Computed values

KLiI2O6 in R3, No. 146, element: K
functional: a learned potential, harmonic, on a structure that the potential relaxed and DFT didn't
ratio of the lowest phonon gap's upper edge to its lower (1 if there is no gap) by a learned potential: 1.15
zero-point energy by a learned potential: 58.1 meV per atom
vibrational entropy at 298 K by a learned potential: 274 J/(mol K)
mean frequency of K's vibrations by a learned potential: 116 cm⁻¹
root-mean-square displacement of K along one axis at 298 K by a learned potential: 0.175 Å

stishovite (silicon dioxide) (SiO2)
functional: LDA
entropy at 298.15 K: 24.387 J/(mol K)
experiment: standard entropy 24 J/(mol K) (polycrystal, 298.15 K, thermal relaxation calorimetry)

ordered Cd0.5Hg0.5S in P-4m2, No. 115
functional: PET-OMAD-S (machine-learned potential)
mean linear thermal expansion coefficient at 300 K: 3.488 10⁻⁶/K
mean Grüneisen parameter at 300 K: 0.401
heat capacity at constant pressure at 300 K: 46.74 J/(mol K)
entropy at 298.15 K: 80.64 J/(mol K)

L12 hafnium trialuminide (HfAl3)
functional: GGA-PBEsol
lowest optical phonon at the zone centre (negative if imaginary): 199.6 cm⁻¹
mean linear thermal expansion coefficient at 300 K: 11.37 10⁻⁶/K
mean Grüneisen parameter at 300 K: 1.664
heat capacity at constant pressure at 300 K: 92.68 J/(mol K)
entropy at 298.15 K: 108.04 J/(mol K)

β-cuprous iodide (CuI) in P63mc, No. 186
functional: PET-OMAD-S (machine-learned potential)
lowest optical phonon at the zone centre (negative if imaginary): 39.07 cm⁻¹
mean linear thermal expansion coefficient at 300 K: 13.16 10⁻⁶/K
thermal expansion coefficient across the c axis at 300 K: 16.30 10⁻⁶/K
thermal expansion coefficient along the c axis at 300 K: 6.885 10⁻⁶/K
mean Grüneisen parameter at 300 K: 1.253
heat capacity at constant pressure at 300 K: 49.30 J/(mol K)
experiment: CuI (F-43m): linear thermal expansion coefficient 19.2 10⁻⁶/K, heat capacity 53.4 J/(mol K) (298 K)

strontium nitride chloride (Sr2NCl) in R-3m, No. 166
functional: GGA-PBEsol
lowest optical phonon at the zone centre (negative if imaginary): 108.6 cm⁻¹
mean linear thermal expansion coefficient at 300 K: 16.25 10⁻⁶/K
thermal expansion coefficient across the c axis at 300 K: 14.65 10⁻⁶/K
thermal expansion coefficient along the c axis at 300 K: 19.45 10⁻⁶/K
mean Grüneisen parameter at 300 K: 1.515
heat capacity at constant pressure at 300 K: 94.64 J/(mol K)

rhombohedral aluminium carbide (Al4C3), 5 GPa
functional: GGA-PBEsol
lowest optical phonon at the zone centre (negative if imaginary): 166.9 cm⁻¹
mean linear thermal expansion coefficient at 300 K: 4.922 10⁻⁶/K
thermal expansion coefficient across the c axis at 300 K: 4.460 10⁻⁶/K
thermal expansion coefficient along the c axis at 300 K: 5.847 10⁻⁶/K
mean Grüneisen parameter at 300 K: 1.130
heat capacity at constant pressure at 300 K: 114.10 J/(mol K)
experiment: Al4C3 (R-3m) at ambient pressure: heat capacity 27.91 cal/(mol K) (298 K)

V2MoB6 in R-3m, No. 166
functional: PET-OMAD-S (machine-learned potential)
mean linear thermal expansion coefficient at 300 K: 4.650 10⁻⁶/K
mean Grüneisen parameter at 300 K: 1.093
heat capacity at constant pressure at 300 K: 143.64 J/(mol K)
entropy at 298.15 K: 117.00 J/(mol K)

rock salt sodium bromide (NaBr) in Fm-3m, No. 225
functional: GGA-PBE
mean linear thermal expansion coefficient at 300 K: 43.68 10⁻⁶/K
mean Grüneisen parameter at 300 K: 1.743
heat capacity at constant pressure at 300 K: 52.08 J/(mol K)
entropy at 298.15 K: 88.96 J/(mol K)
experiment: linear thermal expansion coefficient 42 10⁻⁶/K (rocksalt, 293 K), Grüneisen parameter 1.56 (298.15 K, thermodynamic), heat capacity 52.3 J/(mol K) (B1, 298 K), standard entropy 86.82 J/(mol K) (single crystal, 298.15 K, low-temperature calorimetry)

Dy2CuP2 in P63/mmc, No. 194
functional: PBEsol, quasi-harmonic to first order, at constant pressure, with the electrons' part, if any
heat capacity at constant pressure at 300 K by PBEsol: 117.0 J/(mol K)

rubidium (Rb) in Im-3m, No. 229
functional: GGA-PBEsol
remark: doubtful
mean linear thermal expansion coefficient at 300 K: 69.59 10⁻⁶/K
mean Grüneisen parameter at 300 K: 1.257
heat capacity at constant pressure at 300 K: 27.53 J/(mol K)
entropy at 298.15 K: 74.59 J/(mol K)
experiment: linear thermal expansion coefficient 90 10⁻⁶/K (body-centered cubic), Grüneisen parameter 1.1 (bcc, 293 K), heat capacity 7.27 cal/(mol K) (constant value given from 298 K to melting point), standard entropy 18.22 cal/(mol K) (bcc)

zinc blende aluminum arsenide (AlAs) in F-43m, No. 216
functional: PET-OMAD-S (machine-learned potential)
mean linear thermal expansion coefficient at 300 K: 3.910 10⁻⁶/K
mean Grüneisen parameter at 300 K: 0.492
heat capacity at constant pressure at 300 K: 44.38 J/(mol K)
entropy at 298.15 K: 56.24 J/(mol K)
experiment: linear thermal expansion coefficient 5.2 10⁻⁶/K (300 K), Grüneisen parameter 0.66 (high-temperature value, thermal expansion), heat capacity 46 J/(mol K) (single crystal), standard entropy 60.2 J/(mol K) (cubic, 298 K)

V2C in P-3m1
functional: GGA-PBEsol
entropy at 298.15 K: 48.21 J/(mol K)
experiment: V2C (phase not stated): standard entropy 51 J/(mol K) (298 K)

Mg2InSbN4 in Pmn21, No. 31
functional: a learned potential, harmonic, on a structure that the potential relaxed and DFT didn't
ratio of the lowest phonon gap's upper edge to its lower (1 if there is no gap) by a learned potential: 1.23
zero-point energy by a learned potential: 74.3 meV per atom
vibrational entropy at 298 K by a learned potential: 136.8 J/(mol K)

CaCd2Sb2 in P-3m1
functional: PET-OMAD-S (machine-learned potential)
entropy at 298.15 K: 226.60 J/(mol K)

Heusler ScPd2Sn in Fm-3m
functional: GGA-PBEsol
lowest optical phonon at the zone centre (negative if imaginary): 79.89 cm⁻¹
mean linear thermal expansion coefficient at 300 K: 15.10 10⁻⁶/K
mean Grüneisen parameter at 300 K: 2.727
heat capacity at constant pressure at 300 K: 101.08 J/(mol K)
entropy at 298.15 K: 167.04 J/(mol K)

ScIr3B in Pm-3m, No. 221
functional: r2SCAN, harmonic, at constant volume
harmonic heat capacity at 298 K by r2SCAN: 106.0 J/(mol K)

NaLaO2 in R-3m
functional: GGA-PBEsol
entropy at 298.15 K: 111.52 J/(mol K)

BiZnO2Cl in P4mm, No. 99
functional: PBEsol, harmonic, at constant volume
harmonic heat capacity at 298 K by PBEsol: 108.5 J/(mol K)

YCd in Pm-3m
functional: GGA-PBEsol
mean linear thermal expansion coefficient at 300 K: 12.32 10⁻⁶/K
mean Grüneisen parameter at 300 K: 1.428
heat capacity at constant pressure at 300 K: 51.06 J/(mol K)
entropy at 298.15 K: 91.20 J/(mol K)

Rb2Ni3O4 in R-3m, No. 166, element: Ni
functional: PBEsol, harmonic
ratio of the lowest phonon gap's upper edge to its lower (1 if there is no gap) by PBEsol: 1.03
zero-point energy by PBEsol: 56.1 meV per atom
vibrational entropy at 298 K by PBEsol: 227.7 J/(mol K)
harmonic heat capacity at 298 K by PBEsol: 181.8 J/(mol K)
mean frequency of Ni's vibrations by PBEsol: 276 cm⁻¹
root-mean-square displacement of Ni along one axis at 298 K by PBEsol: 0.097 Å

hcp magnesium metal (Mg)
functional: GGA-PBEsol
lowest optical phonon at the zone centre (negative if imaginary): 126.4 cm⁻¹
mean linear thermal expansion coefficient at 300 K: 23.26 10⁻⁶/K
thermal expansion coefficient across the c axis at 300 K: 20.61 10⁻⁶/K
thermal expansion coefficient along the c axis at 300 K: 28.57 10⁻⁶/K
mean Grüneisen parameter at 300 K: 1.513
heat capacity at constant pressure at 300 K: 24.51 J/(mol K)
experiment: linear thermal expansion coefficient 26.1 10⁻⁶/K (cph), linear thermal expansion coefficient 26.1 10⁻⁶/K (hcp, single crystal, in the basal plane, 293 to 373 K, direct dilatometry), linear thermal expansion coefficient 25.7 10⁻⁶/K (along c, 298 K), Grüneisen parameter 1.51 (298 K, from measured expansion, compressibility, heat capacity), heat capacity 25 J/(mol K) (300 K)

Al3P2N in P3m1
functional: PET-OMAD-S (machine-learned potential)
lowest optical phonon at the zone centre (negative if imaginary): 85.90 cm⁻¹
mean linear thermal expansion coefficient at 300 K: 6.474 10⁻⁶/K
thermal expansion coefficient across the c axis at 300 K: 11.97 10⁻⁶/K
thermal expansion coefficient along the c axis at 300 K: -4.529 10⁻⁶/K
mean Grüneisen parameter at 300 K: 0.968
heat capacity at constant pressure at 300 K: 119.70 J/(mol K)

Ca2IrH6 in Fm-3m, No. 225, element: H
functional: PBEsol, harmonic, at constant volume
harmonic heat capacity at 298 K by PBEsol: 108.0 J/(mol K)